Q: What does r²SCAN give for Pd3Te2Se6 (R-3)?
A: The Se 4p orbital occupancy per atom is 4.2 and the barycentre of the filled part of the Se 4p band referenced to the Fermi energy is -3.68 eV.

Q: What does rSCAN give for TlCdCrCl6 (P312) (remark: doubtful: it includes the strain energy of another functional's geometry)?
A: The ΔEf is -1.38 eV/atom.

Task: estimate the mBJ result for rhombohedral lanthanum orthochromite (-3% equibiaxial strain in (10-10)).
Answer: largest local spin magnetic moment μ_spin 2.620 μ_B
Measurements on unstrained LaCrO3 (perovskite, Pnma) find an ordered moment of 2.8 μB (for Cr).

Task: estimate the r²SCAN result for TlScMo2O8 (P-3m1).
Answer: incompressibility 38 GPa

Task: estimate the HSE06 result for ScTlSnBr6 (P312) (uniaxial [1-100] strain of +1.5%).
Answer: theoretical band gap 3.52 eV

Q: What does r²SCAN give for Sr2Zn2O2TeS (P3m1) (remark: signs depend on the cell's orientation)?
A: The electro-optic coefficient r33 is -2.39 pm/V, the electro-optic coefficient r51 is -1.09 pm/V, the electro-optic coefficient r13 is -0.83 pm/V and the electro-optic coefficient r22 is 0.03 pm/V.

Task: estimate the r²SCAN result for TiNiO3 (R3c) (remark: not the ground state).
Answer: lattice constant a 5.011 Å, c 13.81 Å, mass density 5.126 g/cm^3 and average nearest-neighbour interatomic distance 1.896 Å
Experiment gives TiNiO3 (R-3) a density of 5.08 g/cm³. Experiment gives TiNiO3 (R3c) a = 5.039, c = 13.84 Å (film, high-resolution X-ray diffraction).

Task: estimate the r²SCAN result for RbCd2F5 (Immm).
Answer: m*h,∥c 7.3 m₀, m*h,b 11 m₀ and hole effective mass along the a axis 13 m₀

Q: What does r²SCAN give for InHf2(PO4)3 (R-3c)?
A: The In 5s orbital occupancy per atom is 1.9, the centre of gravity of the occupied In 5s states with respect to the top of the valence band is -0.84 eV, the In 5p orbital occupancy per atom is 0.4, the centre of gravity of the occupied In 5p states with respect to the top of the valence band is -3.60 eV, the Hf 5d orbital occupancy per atom is 1.7 and the centre of gravity of the occupied Hf 5d states with respect to the top of the valence band is -4.76 eV.

Task: estimate the r2SCAN+rVV10 with HSE06 band edges result for a Rb interstitial (Rb(i)) in RbKS (Pnma) (growth conditions most conducive to defect formation).
Answer: defect formation energy of the +1 charge state for EF at the valence band edge -0.93 eV and defect formation energy of the 0 charge state for EF at the valence band edge 2.41 eV

Task: estimate the r²SCAN result for Zr2TaC2 (C2/c).
Answer: single-axis rms displacement u_rms (Zr, 298 K) 0.057 Å, single-axis rms displacement u_rms (Ta, 298 K) 0.050 Å and single-axis rms displacement u_rms (C, 298 K) 0.062 Å

Task: estimate the r²SCAN result for La3Y2 (R-3m).
Answer: free-carrier plasma frequency 3.03 eV, Fermi velocity vF (rms) 3.47 ×10⁵ m/s, ρ0λ product 20.0 ×10⁻¹⁶ Ω m², plasma frequency along the direction where it is lowest 2.82 eV, largest principal plasma frequency 3.14 eV and resistivity × MFP along the best axis 18.3 ×10⁻¹⁶ Ω m²